Computed values

HfTiPd (P4/mmm) | r2SCAN meta-GGA | free-carrier plasma frequency: 4.06 eV | square root of the mean-square Fermi velocity: 4.14 ×10⁵ m/s | ρ_0λ product: 13.5 ×10⁻¹⁶ Ω m² | lowest free-carrier plasma energy: 3.38 eV | maximum Drude plasma frequency: 4.36 eV | ρλ along the most favorable axis: 11.9 ×10⁻¹⁶ Ω m²
MgMnB4 (Cmmm, orthorhombic) | r2SCAN meta-GGA | free-carrier plasma frequency: 0.54 eV | square root of the mean-square Fermi velocity: 1.25 ×10⁵ m/s | ρ_0λ product: 238 ×10⁻¹⁶ Ω m² | lowest free-carrier plasma energy: 0.46 eV | maximum Drude plasma frequency: 0.58 eV | ρλ along the most favorable axis: 191 ×10⁻¹⁶ Ω m²
Li2TiOsO6 (R3, rhombohedral) | r2SCAN meta-GGA | free-carrier plasma frequency: 1.69 eV | square root of the mean-square Fermi velocity: 1.94 ×10⁵ m/s | ρ_0λ product: 35.0 ×10⁻¹⁶ Ω m² | lowest free-carrier plasma energy: 1.35 eV | maximum Drude plasma frequency: 2.23 eV | ρλ along the most favorable axis: 21.0 ×10⁻¹⁶ Ω m²
LaIr2Al3 (C2/m, monoclinic) | r2SCAN meta-GGA | free-carrier plasma frequency: 3.43 eV | square root of the mean-square Fermi velocity: 4.29 ×10⁵ m/s | ρ_0λ product: 19.4 ×10⁻¹⁶ Ω m² | lowest free-carrier plasma energy: 1.98 eV | maximum Drude plasma frequency: 5.12 eV | ρλ along the most favorable axis: 9.33 ×10⁻¹⁶ Ω m²
Na4ScNp3N8 (C2/m, monoclinic) | r2SCAN meta-GGA | free-carrier plasma frequency: 0.52 eV | square root of the mean-square Fermi velocity: 2.37 ×10⁵ m/s | ρ_0λ product: 477 ×10⁻¹⁶ Ω m² | lowest free-carrier plasma energy: 0.06 eV | maximum Drude plasma frequency: 0.88 eV | ρλ along the most favorable axis: 175 ×10⁻¹⁶ Ω m²
Sr2PtSbN (P4/mmm, tetragonal) | r2SCAN+rVV10 | free-carrier plasma frequency: 4.80 eV | square root of the mean-square Fermi velocity: 9.02 ×10⁵ m/s | ρ_0λ product: 19.4 ×10⁻¹⁶ Ω m² | lowest free-carrier plasma energy: 1.28 eV | maximum Drude plasma frequency: 8.11 eV | ρλ along the most favorable axis: 6.92 ×10⁻¹⁶ Ω m²
CaLaY2 (R3m, rhombohedral) | r2SCAN meta-GGA | free-carrier plasma frequency: 1.82 eV | square root of the mean-square Fermi velocity: 2.13 ×10⁵ m/s | lowest free-carrier plasma energy: 1.70 eV | maximum Drude plasma frequency: 2.03 eV
Ni5AuGa4 (P4/mmm, tetragonal) | r2SCAN meta-GGA | free-carrier plasma frequency: 6.15 eV | square root of the mean-square Fermi velocity: 6.32 ×10⁵ m/s | ρ_0λ product: 8.46 ×10⁻¹⁶ Ω m² | lowest free-carrier plasma energy: 5.70 eV | maximum Drude plasma frequency: 6.37 eV | ρλ along the most favorable axis: 7.78 ×10⁻¹⁶ Ω m²
4Ha-niobium diselenide | r2SCAN+rVV10 | free-carrier plasma frequency: 2.85 eV | square root of the mean-square Fermi velocity: 3.34 ×10⁵ m/s | ρ_0λ product: 23.6 ×10⁻¹⁶ Ω m² | lowest free-carrier plasma energy: 1.10 eV | maximum Drude plasma frequency: 3.40 eV | ρλ along the most favorable axis: 16.6 ×10⁻¹⁶ Ω m² [experiment: NbSe2 (P63/mmc): plasma energy 1.21 eV (along c, conductivity sum rule to 8)]
Mg2PdSn (P4/mmm, tetragonal) | r2SCAN meta-GGA | free-carrier plasma frequency: 7.25 eV | square root of the mean-square Fermi velocity: 11.1 ×10⁵ m/s | ρ_0λ product: 11.4 ×10⁻¹⁶ Ω m² | lowest free-carrier plasma energy: 6.44 eV | maximum Drude plasma frequency: 7.62 eV | ρλ along the most favorable axis: 10.6 ×10⁻¹⁶ Ω m²
Sr2PdAu3Ge4 (P-4m2, tetragonal) | r2SCAN meta-GGA | free-carrier plasma frequency: 4.95 eV | square root of the mean-square Fermi velocity: 6.71 ×10⁵ m/s | ρ_0λ product: 14.3 ×10⁻¹⁶ Ω m² | lowest free-carrier plasma energy: 3.55 eV | maximum Drude plasma frequency: 5.53 eV | ρλ along the most favorable axis: 11.4 ×10⁻¹⁶ Ω m²
LaSc2MgCu4 (R-3m) | r2SCAN meta-GGA | free-carrier plasma frequency: 3.27 eV | square root of the mean-square Fermi velocity: 3.52 ×10⁵ m/s | ρ_0λ product: 16.9 ×10⁻¹⁶ Ω m² | lowest free-carrier plasma energy: 3.18 eV | maximum Drude plasma frequency: 3.43 eV | ρλ along the most favorable axis: 15.8 ×10⁻¹⁶ Ω m²